Table 9. First ionization potential of some elements
Element	IE (eV)
ruthenium	7.36
niobium	6.76
iridium	8.97
tantalum	7.55